With PET-MAD scaled to r2SCAN, in a cluster expansion on structures that the potential relaxed and DFT didn't, we obtain for LiLaSnSi [Cmcm] (pair: Si Sn) (remark: or higher) a temperature of complete disorder from a cluster expansion fitted to a machine-learned potential and scaled to DFT of 4000 K. With PET-OMAD, quasi-harmonic to first order, on a structure that the potential relaxed and DFT didn't, we obtain for SrCu₂ [P6/mmm] an orientationally averaged coefficient of linear thermal expansion α at 300 K from a machine-learned interatomic potential of 20.5 ppm/K, a lattice thermal expansion coefficient (1/a)(da/dT) at 300 K with an ML potential of 16.1 ppm/K, a linear thermal expansion coefficient along the b axis at 300 K from a machine-learned potential of 16.1 ppm/K and a thermal expansion coefficient along the c axis at 300 K from a machine-learned potential of 29.3 ppm/K. With MACE-MPA-0 (machine-learned potential), we obtain for Fe₂Mn [I4/mmm] a lowest zone-center optical phonon frequency (negative if imaginary) of 88.61 cm^-1. Calculations on half-Heusler ScNiSb [F4̄3m] with PBEsol yield a cell length a of 6.036 Å, a volumetric mass density of 6.809 g cm⁻³ and an average nearest-neighbor distance ⟨dNN⟩ of 2.614 Å. Experiment gives it a = 6.07 Å (X-ray diffraction).